Simulation summary

When Ca4Sb2Te (space group No. 122) is calculated with HSE06 + SOC, the thermoelectric power of the undoped crystal parallel to the a axis at 900 K is 548 μV/K and the Sc (undoped, 900 K) is 433 μV/K.
When wurtzite BrLi (space group No. 186) is calculated with DFT (r2SCAN), the calculated smallest valence-to-conduction band gap at the same k-point is 5.595 eV. When BrLi (rock salt, Fm-3m) is measured, the band gap is 7.6 eV (mostly low-temperature values).
When β-ClNZr is calculated with r2SCAN+rVV10 shifted to the HSE06 gap, the static refractive index n(0) is 2.31, the ε∞ is 5.33, the real part of the complex refractive index at 589 nm is 2.39, the birefringence in the long-wavelength limit is 0.117, the Δn at 589 nm is 0.143 and the constringence is 21. As measured, ClNZr (R-3m) has an electronic permittivity of 5 (in the basal plane, optical reflectivity).
When SrAg2Ga6 (space group Immm) is calculated with DFT (r2SCAN), the absorptive part of the interband relative permittivity at 3 eV is 19 and the absorptive part of the interband relative permittivity at 5 eV is 4.4.
When CaCu6Sb2 (space group No. 123) is calculated with DFT (r2SCAN), the mean Bader atomic volume of calcium is 15.3 Å3, the mean Bader atomic volume of copper is 13.2 Å3 and the mean Bader atomic volume of antimony is 31.1 Å3.
When the (100) surface plane of GeSnSr2 (space group No. 11) (Sn-terminated, with Sr beneath) is calculated with DFT (r2SCAN), the surface energy σ is 0.8 J m-2.
We ran DFT (r2SCAN) on LuPd2Th (space group No. 38) and found that its calculated band gap Eg is 0.0 eV.
We ran DFT (r2SCAN) on the 121Sb Mössbauer spectrum of Ir3La2NiSb4 (space group No. 115) and found that its average isomer shift relative to InSb is 2.22 mm/s.
We ran the study of doping limits (r2SCAN, against HSE06's band edges) on AlNO2Zn2 (space group No. 36) and found that its n-type pinning energy below the CBM is 0.30 eV, its p-type dopability limit above the valence band edge is 1.93 eV and its lower of the n-type and p-type doping limits is 0.30 eV.
We ran DFT (r2SCAN) on Al4AuPd (space group No. 123) and found that its absorptive part of the interband relative permittivity at 0.5 eV is 59, its absorptive part of the interband relative permittivity at 0.75 eV is 20, its absorptive part of the interband relative permittivity at 1 eV is 9.4, its absorptive part of the interband relative permittivity at 1.25 eV is 5.6, its absorptive part of the interband relative permittivity at 1.5 eV is 3.4 and its absorptive part of the interband relative permittivity at 2 eV is 1.7.
We ran strained cells' levels (r2SCAN, without spin-orbit coupling) on In2SiTe (space group No. 122) (temperature: 600, bands: hse06, carriers: holes, doping: 19) and found that its hole deformation potential is 1.4 eV.
We ran DFT (r2SCAN) on Au2Zn (space group No. 63) and found that its bare plasma frequency ωpl is 7.49 eV, its Fermi velocity vF (rms) is 12.5 ×10⁵ m/s, its product of electrical resistivity ρ and carrier mean free path λ is 11.2 ×10⁻¹⁶ Ω m², its smallest principal plasma frequency is 6.84 eV, its highest plasma frequency ωp in any direction is 7.93 eV and its ρ × λ (best axis) is 10.1 ×10⁻¹⁶ Ω m².
When As4Ba2Fe2OTi2 (space group No. 139) is calculated with DFT (r2SCAN), the N(EF) is 0.38 per eV per atom.
When AmF6KNa (space group No. 2) is calculated with DFT (r2SCAN), the Am–F nearest-neighbor distance is 2.19 angstrom, the Na–F nearest-neighbor distance is 2.22 angstrom and the K–F nearest-neighbor distance is 2.63 angstrom.
When MnPdCu2 (space group Pmmn) is calculated with r2SCAN + SOC, the magnetocrystalline anisotropy energy per unit volume is 0.083 MJ/m³, the magneto-crystalline anisotropy energy E_MCA is 0.027 meV per magnetic atom, the anisotropy field is 0.21 T, the magnetic hardness parameter is 0.33, the theoretical maximum energy product is 129 kJ/m³ and the total spin magnetisation (μ₀M_spin) is 0.97 T.
When AgCaCo2Cu2Ge2O12 (space group No. 48) is calculated with DFT (r2SCAN), the maximum on-site magnetic moment is 0.59 μ_B, the magnetization is 0.06 T and the energy of the lowest non-ferromagnetic order relative to the ferromagnetic state is 27 meV per magnetic atom.